With r²SCAN, we obtain for rhombohedral LaCo3Si7 (No. 167) an interband ε2 at 0.5 eV of 16, an interband ε2 at 0.75 eV of 21, an interband ε2 at 1 eV of 22, an interband ε2 at 1.25 eV of 24, an interband ε2 at 1.5 eV of 21 and an interband ε2 at 2 eV of 22.

Calculations on monoclinic SrLaPt2 (No. 11) with r²SCAN yield an interband ε2 at 3 eV of 15 and an interband ε2 at 5 eV of 6.5.

Calculations on hexagonal CaAgSb (No. 189) with r²SCAN yield an abs. cross section per particle volume (small sphere in water, 400–700 nm) of 8.2 μm²/μm³ and an abs. cross section per particle volume (small sphere in water, 700–1350 nm) of 1.2 μm²/μm³.

With r²SCAN, we obtain for orthorhombic Tm3Cu4Si4 (No. 71) a CIELAB lightness L* of 74, an a* coordinate in CIELAB color space of 3, a colour coordinate b* of 0.00 and a CIELAB chroma of 3.

With CAM-B3LYP, we obtain for monoclinic silicon phosphide (No. 12) (remark: doubtful: differences from other cells or methods may come from unequal k-meshes, smearings or other settings) a calculated VBM–CBM gap of 4.54 eV. In experiments on SiP (Cmc21), the band gap is 1.71 eV.

With HSE, we obtain for monoclinic Pm2GeO5 (No. 14) (temperature: 300) a lattice contribution to the thermal conductivity at 300 K, maximum over all directions (Boltzmann transport, HSE06) of 2.52 W/m-K, an average isotopically pure lattice thermal conductivity at 300 K (BTE, HSE06) of 2.17 W/m-K, a four-phonon scattering fraction for heat-carrying phonons at 300 K (BTE, HSE06) of 7.3 %, a phonon mean free path at 50% cumulative lattice thermal conductivity at 300 K (BTE, HSE06) of 14.6 nm, a lattice contribution to the a-axis thermal conductivity at 300 K (HSE06 + BTE) of 1.82 W/m-K and a lattice contribution to the thermal conductivity along b at 300 K (Boltzmann transport, HSE06 hybrid functional) of 2.31 W/m-K.

With r²SCAN, we obtain for orthorhombic Y3RuIn2 (No. 65) a Vzz(Ru) of -1.05 ×10²¹ V/m², an asymmetry parameter of the electric field gradient at Ru of 0.53, a magnitude of the Ru quadrupole coupling constant of 11.7 MHz and a highest NQR transition frequency for Ru of 3.35 MHz.

Calculations on trigonal Fe3Co4Ge2 (No. 164) with r²SCAN yield a Fe 3d projected DOS at the Fermi level (states/eV per Fe atom) of 0.51, a Co 3d projected DOS at the Fermi level (states/eV per Co atom) of 0.58, a Ge 4s projected DOS at the Fermi level (states/eV per Ge atom) of 0.039 and a Ge 4p projected DOS at the Fermi level (states/eV per Ge atom) of 0.22.